Calculated properties

Task: estimate the DFT-HSE06 result for MnRh2O4 in Fd-3m, No. 227.
Answer: theoretical energy gap 2.76 eV

Q: What does DFT-HSE06 give for Ba3Sr5Cu4Co4O24 in Cm, No. 8?
A: The theoretical energy gap is 0.00 eV.

Q: What does DFT-HSE06 give for Cs2Zn2SbP in Pmmn, No. 59?
A: The theoretical energy gap is 0.84 eV.

Q: What does DD-r2SCANH with spin-orbit coupling give for rutile SnO2 in P42/mnm?
A: The theoretical energy gap is 3.97 eV.
Experimentally, it has a band gap of 3.8 eV (rutile, powder, UV-vis-NIR diffuse reflectance).

Q: What does DD-RSH-CAM with spin-orbit coupling give for SrCaTa3NbSi8O28 in P1, No. 1?
A: The theoretical energy gap is 7.67 eV.

Q: What does DFT-HSE06 give for ordered Cs1.5Rb0.5Se in P-4m2, No. 115 (in the unit cell of Cs3RbTe2)?
A: The theoretical energy gap is 2.22 eV.

Task: estimate the DFT-PBEsol result for Nb5Ru in Cmmm, No. 65.
Answer: theoretical energy gap 0.00 eV

Q: What does BEEF-vdW give for Ni3Sn4 in P-3m1 (on the lattice of Ge3Sn4)?
A: The theoretical energy gap is 0.00 eV.
As measured, unstrained Ni3Sn4 (C2/m) has a band gap of 0 eV (metallic, no gap).

Task: estimate the DFT-HSE06 result for Na2PdCl4 (sodium tetrachloropalladate) in P4/ncc, No. 130.
Answer: theoretical energy gap 2.91 eV

Q: What does DFT-HSE06 give for BiNiO4 in I4_1md, No. 109?
A: The theoretical energy gap is 1.50 eV.

Task: estimate the DFT (LDA) result for Co4CuIn in F-43m, No. 216 (noncollinear tetrahedral spin configuration).
Answer: theoretical energy gap 0.00 eV

Q: What does SOGGA give for LaRhAs in I41md (-2.25% biaxial strain in the (001) plane, other dimensions held)?
A: The theoretical energy gap is 0.00 eV.